Calculated properties

Task: estimate the r2SCAN, harmonic result for YThSbTe (P4/mmm).
Answer: ratio of the lowest phonon gap's upper edge to its lower (1 if there is no gap) by r2SCAN 1, zero-point energy by r2SCAN 19.5 meV per atom and vibrational entropy at 298 K by r2SCAN 179.6 J/(mol K)

Q: What does a learned potential, quasi-harmonic to first order, at constant pressure, on a structure that the potential relaxed and DFT didn't give for Li11Ir7Pt4Ga22 (C2/m)?
A: The heat capacity at constant pressure at 300 K by a learned potential is 1025 J/(mol K).

Q: What does DFT-PBEsol give for Ru2Si (P-62m)?
A: The lowest optical phonon at the zone centre (negative if imaginary) is 89.70 cm⁻¹, the mean linear thermal expansion coefficient at 300 K is 6.966 10⁻⁶/K, the mean Grüneisen parameter at 300 K is 2.015, the heat capacity at constant pressure at 300 K is 68.25 J/(mol K) and the entropy at 298.15 K is 81.48 J/(mol K).

Task: estimate the a learned potential, harmonic, at constant volume, on a structure that the potential relaxed and DFT didn't result for LiTa3Au2H4 (P4/mmm) (element: H).
Answer: harmonic heat capacity at 298 K by a learned potential 148 J/(mol K)

In the lab, NbB2 (P6/mmm) at ambient pressure shows a standard entropy of 37.7 J/(mol K) (298 K).
Q: What does PET-OMAD-S (machine-learned potential) give for AlB2-type niobium diboride (NbB2) (at 2 gigapascals)?
A: The entropy at 298.15 K is 40.26 J/(mol K).

Q: What does a learned potential, quasi-harmonic to first order, at constant pressure, on a structure that the potential relaxed and DFT didn't give for MoZn9 (R-3m)?
A: The heat capacity at constant pressure at 300 K by a learned potential is 248 J/(mol K).

Task: estimate the PET-OMAD-S (machine-learned potential) result for hafnium silicon selenide (HfSiSe) (P4/nmm).
Answer: lowest optical phonon at the zone centre (negative if imaginary) 91.23 cm⁻¹, mean linear thermal expansion coefficient at 300 K 9.578 10⁻⁶/K, mean Grüneisen parameter at 300 K 1.506, heat capacity at constant pressure at 300 K 69.57 J/(mol K) and entropy at 298.15 K 89.22 J/(mol K)

Q: What does a learned potential, quasi-harmonic to first order, at constant pressure, on a structure that the potential relaxed and DFT didn't give for Zn8I2O15 (P-31m)?
A: The heat capacity at constant pressure at 300 K by a learned potential is 492 J/(mol K).

In experiments on K (Im-3m), the linear thermal expansion coefficient is 84 10⁻⁶/K (273 to 373 K, mean linear), the linear thermal expansion coefficient is 83 10⁻⁶/K (at STP), the Grüneisen parameter is 1.24 (295 K, from the measured piston-displacement P-V-T equation of state) and the standard entropy is 64.18 J/(mol K) (298.15 K). In experiments on K (bcc, Im-3m), the heat capacity is 29.4 J/(mol K) (298 K).
Task: estimate the DFT-PBEsol result for hcp elemental potassium (K) (P63/mmc) (remark: doubtful).
Answer: mean linear thermal expansion coefficient at 300 K 60.62 10⁻⁶/K, thermal expansion coefficient across the c axis at 300 K 58.72 10⁻⁶/K, thermal expansion coefficient along the c axis at 300 K 64.44 10⁻⁶/K, mean Grüneisen parameter at 300 K 1.137, heat capacity at constant pressure at 300 K 26.91 J/(mol K) and entropy at 298.15 K 61.42 J/(mol K)

Task: estimate the PBEsol, harmonic result for Li2Mg(CO3)2 (P-1).
Answer: ratio of the lowest phonon gap's upper edge to its lower (1 if there is no gap) by PBEsol 1.21, zero-point energy by PBEsol 104.7 meV per atom, vibrational entropy at 298 K by PBEsol 156 J/(mol K) and harmonic heat capacity at 298 K by PBEsol 169 J/(mol K)

Experimentally, BaWO4 (I41/a) has a linear thermal expansion coefficient of 5.1 10⁻⁶/K (single crystal, in the basal plane, 298.15 to 573.15 K), a heat capacity of 133.8 J/(mol K) (298 K) and a standard entropy of 152 J/(mol K) (tetragonal).
Q: What does PET-OMAD-S (machine-learned potential) give for tetragonal barium tungsten oxide (BaWO4)?
A: The lowest optical phonon at the zone centre (negative if imaginary) is 57.91 cm⁻¹, the mean linear thermal expansion coefficient at 300 K is 12.24 10⁻⁶/K, the mean Grüneisen parameter at 300 K is 1.115, the heat capacity at constant pressure at 300 K is 118.68 J/(mol K) and the entropy at 298.15 K is 158.10 J/(mol K).

In the lab, BiCl3 (phase not stated) shows a standard entropy of 177 J/(mol K) (298.15 K).
Q: What does a learned potential, harmonic, on a structure that the potential relaxed and DFT didn't give for bismuth(III) chloride (BiCl3) (P-3)?
A: The ratio of the lowest phonon gap's upper edge to its lower (1 if there is no gap) by a learned potential is 1.24, the zero-point energy by a learned potential is 27.4 meV per atom and the vibrational entropy at 298 K by a learned potential is 158.8 J/(mol K).

Q: What does a learned potential, harmonic, at constant volume, on a structure that the potential relaxed and DFT didn't give for Li2Al2SeSCl4 (C2)?
A: The harmonic heat capacity at 298 K by a learned potential is 217 J/(mol K).

Q: What does PET-OMAD-S (machine-learned potential) give for Al3PN2 (I-4m2)?
A: The lowest optical phonon at the zone centre (negative if imaginary) is 179.4 cm⁻¹, the mean linear thermal expansion coefficient at 300 K is 2.707 10⁻⁶/K, the mean Grüneisen parameter at 300 K is 0.520, the heat capacity at constant pressure at 300 K is 107.22 J/(mol K) and the entropy at 298.15 K is 89.58 J/(mol K).

When LiAlO2 (phase not stated) is measured, the standard entropy is 53.35 J/(mol K) (298 K).
Task: estimate the PBEsol, harmonic result for δ-lithium aluminium oxide (LiAlO2).
Answer: ratio of the lowest phonon gap's upper edge to its lower (1 if there is no gap) by PBEsol 1, zero-point energy by PBEsol 84.8 meV per atom and vibrational entropy at 298 K by PBEsol 47.6 J/(mol K)

In the lab, PbS (cubic, Fm-3m) at ambient pressure shows a linear thermal expansion coefficient of 19 10⁻⁶/K (single crystal) and a standard entropy of 91.3 J/(mol K) (298 K). In the lab, PbS (galena, Fm-3m) at ambient pressure shows a Grüneisen parameter of 1.94 and a heat capacity of 49.6 J/(mol K) (273 K).
Q: What does PET-OMAD-S (machine-learned potential) give for B1 lead monosulfide (PbS) (at 3 gigapascals)?
A: The mean linear thermal expansion coefficient at 300 K is 16.62 10⁻⁶/K, the mean Grüneisen parameter at 300 K is 2.008, the heat capacity at constant pressure at 300 K is 49.58 J/(mol K) and the entropy at 298.15 K is 86.78 J/(mol K).

Task: estimate the a learned potential, harmonic, at constant volume, on a structure that the potential relaxed and DFT didn't result for vanadium dihydride (VH2) (Fm-3m) (element: H).
Answer: harmonic heat capacity at 298 K by a learned potential 26.1 J/(mol K)

Task: estimate the DFT-PBEsol result for B4As3N (P-43m).
Answer: mean linear thermal expansion coefficient at 300 K 4.449 10⁻⁶/K, mean Grüneisen parameter at 300 K 0.965, heat capacity at constant pressure at 300 K 129.60 J/(mol K) and entropy at 298.15 K 107.12 J/(mol K)

In experiments on InP (F-43m), the standard entropy is 59.8 J/(mol K) (298 K).
Task: estimate the DFT-PBEsol result for wurtzite indium monophosphide (InP).
Answer: entropy at 298.15 K 64.96 J/(mol K)

Task: estimate the PET-OMat, harmonic, on a structure that the potential relaxed and DFT didn't result for PbCoTe2O6 (P21).
Answer: ratio of the lowest phonon gap's upper edge to its lower (1 if there is no gap) by a learned potential 1.05, zero-point energy by a learned potential 51.5 meV per atom and vibrational entropy at 298 K by a learned potential 285 J/(mol K)

As measured, LaPb3 (Pm-3m) has a linear thermal expansion coefficient of 17.7 10⁻⁶/K (298 K, thermal expansion measured between 77 and 900 K).
Q: What does DFT-PBEsol give for LaPb3 (Pm-3m)?
A: The mean linear thermal expansion coefficient at 300 K is 17.42 10⁻⁶/K, the mean Grüneisen parameter at 300 K is 2.012, the heat capacity at constant pressure at 300 K is 103.64 J/(mol K) and the entropy at 298.15 K is 216.20 J/(mol K).

Measurements on RbF (Fm-3m) find a linear thermal expansion coefficient of 27 10⁻⁶/K (rock-salt), a Grüneisen parameter of 1.4 (NaCl structure, from thermal data), a heat capacity of 50.5 J/(mol K) (298 K) and a standard entropy of 72.8 J/(mol K) (298.15 K).
Q: What does DFT-PBEsol give for rock-salt rubidium fluoride (RbF)?
A: The mean linear thermal expansion coefficient at 300 K is 34.66 10⁻⁶/K, the mean Grüneisen parameter at 300 K is 1.667, the heat capacity at constant pressure at 300 K is 50.62 J/(mol K) and the entropy at 298.15 K is 80.92 J/(mol K).

Task: estimate the PET-OMat, quasi-harmonic to first order, at constant pressure (on a structure that the potential relaxed and DFT didn't) result for YZrSb (I4/mmm).
Answer: heat capacity at constant pressure at 300 K by a learned potential 73.2 J/(mol K)

When CoSi (P213) at ambient pressure is measured, the linear thermal expansion coefficient is 10.6 10⁻⁶/K (300 to 1073 K), the heat capacity is 10.6 cal/(mol K) (293 K) and the standard entropy is 42.7 J/(mol K) (298 K).
Q: What does PET-OMAD-S (machine-learned potential) give for B20 cobalt monosilicide (CoSi) (at 3 gigapascals)?
A: The lowest optical phonon at the zone centre (negative if imaginary) is 194.1 cm⁻¹, the mean linear thermal expansion coefficient at 300 K is 8.285 10⁻⁶/K, the mean Grüneisen parameter at 300 K is 1.775, the heat capacity at constant pressure at 300 K is 42.66 J/(mol K) and the entropy at 298.15 K is 40.22 J/(mol K).

Task: estimate the PBEsol, harmonic result for BaPtSb (P-6m2) (element: Pt).
Answer: ratio of the lowest phonon gap's upper edge to its lower (1 if there is no gap) by PBEsol 1.42, zero-point energy by PBEsol 17.1 meV per atom, vibrational entropy at 298 K by PBEsol 146.7 J/(mol K), harmonic heat capacity at 298 K by PBEsol 73.2 J/(mol K), mean frequency of Pt's vibrations by PBEsol 80 cm⁻¹ and root-mean-square displacement of Pt along one axis at 298 K by PBEsol 0.111 Å

Q: What does a learned potential, quasi-harmonic to first order, at constant pressure, on a structure that the potential relaxed and DFT didn't give for BaPd12B4 (Im-3)?
A: The heat capacity at constant pressure at 300 K by a learned potential is 384 J/(mol K).

Task: estimate the PBEsol, harmonic, at constant volume result for La3B2N3 (P2/m).
Answer: harmonic heat capacity at 298 K by PBEsol 145.6 J/(mol K)

Task: estimate the PET-MAD, harmonic (on a structure that the potential relaxed and DFT didn't) result for CsVO2F2 (Amm2).
Answer: ratio of the lowest phonon gap's upper edge to its lower (1 if there is no gap) by a learned potential 1.04, zero-point energy by a learned potential 59.8 meV per atom, vibrational entropy at 298 K by a learned potential 159.0 J/(mol K) and harmonic heat capacity at 298 K by a learned potential 118.8 J/(mol K)

Task: estimate the PBEsol, quasi-harmonic to first order, at constant pressure, with the electrons' part, if any result for CaAgSn (Pnma).
Answer: heat capacity at constant pressure at 300 K by PBEsol 75.3 J/(mol K)

Task: estimate the DFT-PBEsol result for Al2SbP (R-3m).
Answer: lowest optical phonon at the zone centre (negative if imaginary) 111.6 cm⁻¹, mean linear thermal expansion coefficient at 300 K 14.03 10⁻⁶/K, thermal expansion coefficient across the c axis at 300 K 11.93 10⁻⁶/K, thermal expansion coefficient along the c axis at 300 K 18.22 10⁻⁶/K, mean Grüneisen parameter at 300 K 1.743 and heat capacity at constant pressure at 300 K 95.76 J/(mol K)

Q: What does PET-OMAD-S (machine-learned potential) give for Al3As2Sb (I-4m2)?
A: The lowest optical phonon at the zone centre (negative if imaginary) is 69.10 cm⁻¹, the mean linear thermal expansion coefficient at 300 K is 3.346 10⁻⁶/K, the mean Grüneisen parameter at 300 K is 0.404, the heat capacity at constant pressure at 300 K is 134.64 J/(mol K) and the entropy at 298.15 K is 180.18 J/(mol K).

Measurements on BeO (P63mc) find a linear thermal expansion coefficient of 9 10⁻⁶/K (average value), a linear thermal expansion coefficient of 8.5 10⁻⁶/K (in the basal plane, 301 to 1022 K), a linear thermal expansion coefficient of 6.7 10⁻⁶/K (along c, 301 to 747 K), a Grüneisen parameter of 1.27 and a heat capacity of 25.56 J/(mol K) (alpha, 298.15 K).
Q: What does DFT-PBEsol give for wurtzite BeO (P63mc)?
A: The lowest optical phonon at the zone centre (negative if imaginary) is 323.7 cm⁻¹, the mean linear thermal expansion coefficient at 300 K is 4.341 10⁻⁶/K, the thermal expansion coefficient across the c axis at 300 K is 4.518 10⁻⁶/K, the thermal expansion coefficient along the c axis at 300 K is 3.989 10⁻⁶/K, the mean Grüneisen parameter at 300 K is 0.910 and the heat capacity at constant pressure at 300 K is 25.88 J/(mol K).